First-principles data

Calculations on RbTlBr3 in P4mm, no. 99 with r2SCAN+rVV10 yield a density of 4.71 g/cm³, a signed distance to the hull of all other phases (positive above) of 68 meV/atom, a cohesive energy of 2.71 eV atom⁻¹ and an electronic density of states at the Fermi level N(EF) of 0.22 per eV per atom.
With r2SCAN+U, we obtain for K2CoF5 in P4/mmm a formation enthalpy of -2.66 eV atom⁻¹.
As measured, K2S (Fm-3m) has a volume of 33.65 Å³/atom (diffraction). With PBEsol+D3(BJ), we obtain for antifluorite dipotassium sulfide a V/N of 31.0 Å³ per atom.
Calculations on Zn3SSeTe in P3m1, no. 156 with DFT (PBE) yield a C13 of 30.77 GPa, a C33 of 104.6 GPa, a C44 of 22.69 GPa, a Poisson's ratio νH in the Hill approximation of 0.291, a polycrystalline P-wave velocity of 4.238 km s⁻¹ and a transverse sound velocity vt of the polycrystalline aggregate of 2.301 km s⁻¹.
With r2SCAN+rVV10, we obtain for Tl2InBr3 in Cmcm, no. 63 a compression modulus of 21 GPa.
With r2SCAN meta-GGA, we obtain for TlBiTe2 in R-3m an effective mass of electrons of 0.16 mₑ.
With r2SCAN meta-GGA, we obtain for IrTcF8 in C2/c a signed distance to the hull of all other phases (positive above) of 48 meV/atom.
Calculations on MgCdSn8Se10 in P3m1 with MACE-MPA-0 (machine-learned potential) yield a formation enthalpy of -0.40 eV atom⁻¹.
With AM05, we obtain for ZrHfCN in P4/mmm, no. 123 (fixed TiHfCN cell) a near-Fermi-level density of states (DOS, window half-width ≈ 0.2 eV) of 0.216 states/eV per atom and an average Fermi velocity of 8.918 10⁵ m/s.
Calculations on Y2Pt2Sn in P4/mbm, no. 127 with DFT (PBE) yield a density of 10.23 g/cm³, a cohesive energy of 5.65 eV atom⁻¹ and an electronic density of states at the Fermi level N(EF) of 0.46 per eV per atom.
With r2SCAN meta-GGA, we obtain for Pb2MgSe2Te in I4/mmm a formation enthalpy of -0.79 eV atom⁻¹.
Calculations on rubidium lead tribromide in R-3, no. 148 with r2SCAN+rVV10 yield a density of 4.41 g/cm³, a signed distance to the hull of all other phases (positive above) of 52 meV/atom and a cohesive energy of 3.08 eV atom⁻¹.